Simulation summary

formula  space group  case  method  remark  result  observed
NiP2TeO8  P21/m  -  r²SCAN+U  -  mean Bader basin volume (Ni) 10.1 Å³; mean Bader basin volume (P) 2.8 Å³; mean Bader basin volume (Te) 14.5 Å³; mean Bader basin volume (O) 14.4 Å³  -
KRbLaYTeS3  Pm  -  DFT-r2SCAN  -  mean electronic relative permittivity 4.728; long-wavelength refractive index (mean over directions) 2.175  -
PbIn2SnCl6  R3  -  r²SCAN+rVV10  -  hole mass (in the ab plane) 3.0 m_e; hole mass (along c) 14 m_e  -
CaSc5Al3  P63/mcm  -  DFT-r2SCAN  -  mean Bader basin volume (Ca) 14.6 Å³; mean Bader basin volume (Sc) 14.6 Å³; mean Bader basin volume (Al) 37.7 Å³  -
ScZrAu2Ga2  P-6m2  -  DFT-r2SCAN  -  colour CIELAB (L*) 77; colour CIELAB (a*) 1; colour CIELAB (b*) 5; colour CIELAB (C*) 5  -
2H-MoS2  -  W_Mo–Cl_S complex  DFT-HSE06  -  transition level above valence band (+1/0) 0.91 eV; transition level below conduction band (+1/0) 0.53 eV  -
TbDy(PO4)2  I-4m2  -  DFT-HSE06  4f levels left out  theoretical least direct gap 7.99 eV  -
Rh5Ge3 (110)  Pbam  top layer 2 Rh, then 2 Ge  DFT-r2SCAN  -  work function 4.70 eV  -
Cs2PbZnCl6  Fm-3m  -  r²SCAN+rVV10  -  field gradient Vzz (Cs) 0.00 ×10²¹ V/m²; field gradient Vzz (Pb) 0.00 ×10²¹ V/m²; field gradient Vzz (Zn) 0.00 ×10²¹ V/m²; field gradient Vzz (Cl) 11.0 ×10²¹ V/m²; field gradient's asymmetry (Cl) 0.00; quadrupole coupling size (Cl) 21.8 MHz  -
MgGa2SiP4  I-42m  keeping the MgGa2SiAs4 lattice  DFT-PBEsol  -  theoretical band gap 1.01 eV  -
Sr2Pt3ZnAl4  P-4m2  -  DFT-r2SCAN  -  absorption of a small sphere in water (400 to 700 nm) 29 μm²/μm³; absorption of a small sphere in water (700 to 1350 nm) 4.3 μm²/μm³  -
MoPt2  Immm  under biaxial strain of -1.6% in the (100) plane  MEAM (force field)  -  volume 14.6 Å³ per atom  unstrained MoPt2 (Immm): volume 15.06 Å³/atom (diffraction)